| compound | space group | system | functional | remark | result | measured |
|---|---|---|---|---|---|---|
| Cu2YGaSe4 | I-42m | - | N12 | - | min. optical phonon freq. at Γ (imag. as negative) 44.12 cm-1 | - |
| Na7O2I2Cl | I4/mmm | - | HSE06 | - | calculated bandgap 3.64 eV | - |
| cobalt(0001)/rutile-type magnesium fluoride (101) interface | - | - | r²SCAN+rVV10 | - | film–substrate separation 2.26 angstrom | - |
| ZrSnSe2Te2 | P2/m | - | r²SCAN+rVV10 | - | E_f -0.76 eV/atom | - |
| a-Hf0.56Al0.35La0.09O1.78 | - | - | r²SCAN+rVV10 | a learned potential made the glass | density ρ 7.291 g/cm³; Young modulus 136.314 GPa; ⟨CN_cation⟩ 5.826; mean bond length 2.069 angstrom; per-atom formation energy -3.578 eV/atom | - |
| MgYAlPb2 | P3m1 | - | PBEsol | - | elastic modulus C33 83.56 GPa; elastic modulus C44 28.46 GPa; Voigt-Reuss-Hill Poisson ratio ν_VRH 0.293; longitudinal wave velocity of the polycrystalline aggregate 3.521 km/s; isotropic aggregate VS 1.904 km/s; θD from elastic constants 211.7 K | - |
| hexagonal WSi2 | P6_222 | n-type carriers | r²SCAN + spin-orbit coupling | The undoped crystal's own electrons and holes change the coefficient by 10 μV/K or more up to 10¹⁹ per cm³ at 300 K, up to 10²⁰ at 600 K and up to 10²⁰ at 900 K, and the second set's often at heavier doping and lower temperature too. Those values, of which some even have their sign reversed, hang on the gap, and on giving electrons and holes the same relaxation time. HSE06 gives these bands a gap of 0.41 eV | peak thermoelectric power factor per relaxation time at 300 K 20 ×10¹⁰ W/(m K² s); peak thermoelectric power factor per relaxation time at 600 K 53 ×10¹⁰ W/(m K² s); peak thermoelectric power factor per relaxation time at 900 K 77 ×10¹⁰ W/(m K² s) | - |
| Co2RuZnN | P4/mmm | - | r²SCAN | - | modulus of rigidity (G) 110 GPa; Young modulus 284 GPa; Poisson's ratio 0.29; density ρ 8.93 g/cm³; bulk modulus (K) 224 GPa; universal elastic anisotropy index 0.21 | - |
| Zr3SnP | Cmcm | - | r²SCAN | - | bulk resistivity times mean free path along the axis where the product is largest 30.5 ×10⁻¹⁶ Ω m² | - |
| YHf2Sn | Cmcm | (001) face, terminated by YHf2Sn over YHf2Sn | r²SCAN | - | isotropic part of the surface stress tensor (positive for tension) 1.7 N/m | - |
| Rb2LiAl3H12 | R-3m | - | r²SCAN | - | 4p orbital population per Rb atom (occupied states) 6.0; barycentre of the filled part of the Rb 4p band referenced to the valence band edge Ev -10.74 eV; 3p orbital population per Al atom (occupied states) 1.9; barycentre of the filled part of the Al 3p band referenced to the valence band edge Ev -3.42 eV; 1s orbital population per H atom (occupied states) 1.3; barycentre of the filled part of the H 1s band referenced to the valence band edge Ev -2.81 eV | - |
| Ag3PbCl8 | Cm | - | r²SCAN+rVV10 | - | 4d orbital population per Ag atom (occupied states) 9.6; centre of gravity of the occupied Ag 4d states with respect to the Fermi energy -3.39 eV; 6s orbital population per Pb atom (occupied states) 2.0; centre of gravity of the occupied Pb 6s states with respect to the Fermi energy -6.25 eV; 6p orbital population per Pb atom (occupied states) 1.3; 3p orbital population per Cl atom (occupied states) 5.4 | - |
| Ti4Ru5Zn | P4/mmm | - | r²SCAN | - | unscreened plasma frequency 4.57 eV; Fermi velocity vF (rms) 5.16 ×10⁵ m/s; ρ0λ product 13.6 ×10⁻¹⁶ Ω m²; smallest principal plasma frequency 4.38 eV; ωp,max 4.66 eV; ρλ product along the best axis 13.5 ×10⁻¹⁶ Ω m² | - |
| TaW | C2/m | - | r²SCAN | - | reflectivity (450 nm) 51 %; reflectivity (550 nm) 53 %; reflectivity (633 nm) 56 %; reflectivity (650 nm) 56 % | - |
| WGa31Sb8As24 | R3m | - | r²SCAN+rVV10 | - | incompressibility 68 GPa | - |
| Ti4Co5Ni | P4/mmm | - | r²SCAN | - | principal EFG component Vzz at the Ni site -5.33 ×10²¹ V/m²; nickel electric field gradient (EFG) asymmetry parameter 0.00; magnitude of CQ(Ni) 20.9 MHz; max. NQR freq. (Ni) 10.4 MHz | - |
| RaCN2 | R-3m | - | r²SCAN | - | C–N nearest-neighbor distance 1.23 angstrom; Ra–N nearest-neighbor distance 2.90 angstrom | - |
| CdSe2 | Pbca | - | HSEsol | - | net magnetic moment μ 0.00 μ_B/atom | - |
| BiInS2 | C2/c | - | r²SCAN + spin-orbit coupling | The undoped crystal's own electrons and holes change the coefficient by 10 μV/K or more up to 10²¹ per cm³ at 300 K, up to 10²¹ at 600 K and up to 10²¹ at 900 K, and the second set's often at heavier doping and lower temperature too. Those values, of which some even have their sign reversed, hang on the overlap, and on giving electrons and holes the same relaxation time. r2SCAN can close a real gap. HSE06 gives these bands no gap | intrinsic Seebeck coefficient along the least conductive principal axis at 900 K -28 μV/K | - |
| orthorhombic MgSiO3 perovskite | - | Mg-site Pb, sublattice concentration 1/8 | r²SCAN | - | ΔE_sub 7.13 eV | - |
| SrHfO3 | Pnma | - | r²SCAN | - | calculated minimum direct band gap 4.79 eV | SrHfO3 (Pnma): band gap = 6.1 eV (film, spectroscopic ellipsometry) |
| CrZr2S4 | C2/m | - | r²SCAN | - | elastic constant C11 138 GPa; elastic constant C12 43.5 GPa; elastic constant C13 23.3 GPa; elastic constant C22 155 GPa; elastic constant C23 30.0 GPa; elastic constant C33 139 GPa | - |
| Ag2Nb2S5 | Pmc2_1 | - | r²SCAN+rVV10 | - | net magnetic moment μ 0.00 μ_B/atom | - |
| MnB2 | P6/mmm | - | SOGGA11 | - | volume 8.2 Å^3/atom | volume = 7.92 Å³/atom (diffraction) |
| Sc5Ni2Pd | I4/mcm | - | r²SCAN | - | unscreened Drude plasma frequency ħω_p 1.95 eV; unscreened plasma energy (minimum over polarisation directions) 1.85 eV; lowest plasmon energy 12.09 eV; plasmonic quality factor −ε1/ε2 at 633 nm 0.19; solar absorptance αs (opaque) 41 %; light transmittance τv of a 10 nm layer 30 % | - |
| TiSnO3 | P2_1/m | O-site Cl, 2e Wyckoff site, (x, y, z) = (0.81, 0.25, 0.33) | r²SCAN+rVV10 with HSE06 band edges | - | no. of unpaired e⁻ (charge +1) 0.00; no. of unpaired e⁻ (charge 0) 1; no. of unpaired e⁻ (charge -1) 0.00 | - |
| C20H28N8Na2NiO6 | P-1 | (101) face, terminated by 2 H over C2NH2 (out of C4ONH5), NH2, C, H, C, NH2, C2OH3 (out of C4ONH5), C2N, C2OH and O, from the bulk band edges | r²SCAN+rVV10 | - | surface electron affinity (EA) 1.74 eV | - |
| Y2PdAl | P4/mmm | - | r²SCAN | - | 4d orbital population per Y atom (occupied states) 2.1; centre of gravity of the occupied Y 4d states with respect to the Fermi energy -2.17 eV; 4d orbital population per Pd atom (occupied states) 9.3; centre of gravity of the occupied Pd 4d states with respect to the Fermi energy -3.38 eV; 3p orbital population per Al atom (occupied states) 2.3; centre of gravity of the occupied Al 3p states with respect to the Fermi energy -2.09 eV | - |
| CoRu3 | P6_3/mmc | - | r²SCAN | - | d(log moment)/d(log volume) 5.22; bulk modulus (K) 285 GPa | - |
| CaGa2Bi | P4/mmm | - | r²SCAN | - | color coordinate L* 89; redness (a*) 0.00; color parameter b* 1; CIELAB chroma C* 1 | - |
| Li2La2Pr4Ga | Amm2 | - | r²SCAN | 4f moments left out; the magnetic order is undecided | net magnetic moment μ 0.00 μ_B/atom | - |
| glassy In2O3-SnO2-GeO2 (molar ratio 35.1:48.6:16.2) | - | - | r²SCAN+rVV10 | a learned potential made the glass | harmonic specific heat at 100 K 0.163 J g⁻¹ K⁻¹; harmonic specific heat at 150 K 0.239 J g⁻¹ K⁻¹; harmonic specific heat at 200 K 0.299 J g⁻¹ K⁻¹; harmonic specific heat at 250 K 0.343 J g⁻¹ K⁻¹; harmonic specific heat at 300 K 0.376 J g⁻¹ K⁻¹; harmonic specific heat at 400 K 0.417 J g⁻¹ K⁻¹ | - |